DFT results

Within DFT-r2SCAN, Na6Au7 intermetallic (space group R-3m) is found to have a volume of 20.9 Å^3/atom. calcite-type GaBO3 was studied in DFT-r2SCAN, where its volume equals 8.6 Å^3/atom. Measurements on it find a volume of 8.53 Å³/atom (100 K, diffraction). TaRhB (space group Pnma) was studied in DFT-PBE, where its volume equals 12.4 Å^3/atom. Within r2SCAN+rVV10, the strontium magnesium sulfide SrMgS2 (space group P6_3mc) is found to have a volume of 25.6 Å^3/atom. Rh2Cu intermetallic (space group P-3m1) was studied in DFT-PBE, where its theoretical band-gap energy equals 0.00 eV. rhombohedral perovskite LaAlO3 was studied in DFT-PBEsol, where its lowest optical phonon frequency at Γ (imaginary shown as negative) equals 25.85 cm-1, its direction-averaged lattice contribution to the thermal conductivity at room temperature equals 7.833 W m-1 K-1, its lattice thermal conductivity perpendicular to the c axis at room temperature equals 7.146 W m-1 K-1, its κph ∥ c at room temperature equals 9.207 W m-1 K-1 and its mean phonon thermal conductivity κph at room temperature, excluding phonon-isotope scattering equals 7.840 W m-1 K-1. When it is measured, the thermal conductivity is 9 W/(m K) (295 K) and the thermal conductivity is 0.32 W/(cm K), or 32 W/(m K) (single crystal, substrate at superconducting YBCO bolometer operating temperature). Within DFT-HSE06, the thallium platinum fluoride Tl2PtF6 (space group P-3m1) is found to have a theoretical band-gap energy of 4.05 eV. hexagonal diamond Si (space group P63/mmc) was studied in mBJ, where its theoretical Eg^dir equals 1.750 eV. Experiment gives Si (phase not stated) a smallest direct gap of 3.4 eV (4 K). La3GaN (space group R-3c) was studied in DFT-r2SCAN, where its magnetic moment equals 0.00 Bohr magnetons per atom. the cesium iridium telluride CsIrTe2 (space group R-3m) was studied in DFT-PBE, where its density equals 7.64 g/cc, its E_compound − E_competing phases equals 65 meV/atom and its cohesive energy equals 3.71 eV/atom. Within PBE+D3(BJ), a sheet of copper aluminum iodide CuAlI4 (space group C2/m) (N = 2 layers) is found to have a cleavage energy of 0.27 J/m^2. Within r2SCAN+rVV10, the lanthanum bismuth niobium oxide LaBiNb2O8 (space group C2) is found to have a magnetic moment of 0.00 Bohr magnetons per atom.